{"formula": "C7H10O5", "sg": "P1", "case": "at 1 GPa", "xc": "MACE-MPA-0+D3(BJ) (machine-learned potential)", "volume per atom [Å³ per atom]": 8.8, "experiment": "C7H10O5 (P1) at ambient pressure: volume 8.71 Å³/atom (100 K, diffraction)"}
{"formula": "Hf4Mo2Ga3C3", "sg": "C2/c", "xc": "r2SCAN", "volume per atom [Å³ per atom]": 14.9}